DFT results

| compound | symmetry | case | experimental value | functional | volume [Å³ per atom] |
|---|---|---|---|---|---|
| Sc-Pt-Pd-Ni compound Sc4Pt2PdNi | R-3m | - | - | DFT (PBEsol) | 16.8 |
| 1T-TaS2 | P-3m1 | - | TaS2 (Fmm2): volume 35.06 Å³/atom (diffraction) | DFT (LDA) | 18.0 |
| Ra3AmTa2O9 (radium americium tantalum oxide) | P-3m1 | - | - | DFT (r2SCAN) | 15.8 |
| C13H9BCl3N | P-1 | - | - | r2SCAN+rVV10 | 11.1 |
| γ-Cu3Sn | Fm-3m | - | Cu3Sn (Cmcm): volume 14.28 Å³/atom (293 K, diffraction) | hybrid DFT (HSE06) | 14.5 |
| bismuth disulfide | C2/m | at 1 GPa | - | hybrid DFT (HSE06) | 24.0 |
| BaSr3Ag4Se6 | Cm | - | - | N12 | 25.8 |
| Pd-Tl compound PdTl | P6_3/mmc | - | - | DFT (r2SCAN) | 21.6 |
| La-Pt-In compound LaPt4In | Cmmm | - | - | DFT (PBEsol) | 19.1 |
| La4N2Te2S | C2/m | - | - | r2SCAN+rVV10 | 26.4 |
| AgZn3InS5 (silver zinc indium sulfide) | P1 | - | - | hybrid DFT (HSE06) | 21.8 |
| Cs2InF5 (cesium indium fluoride) | P4/mmm | (001) in-plane biaxial strain of -1.5% | - | GAM | 24.3 |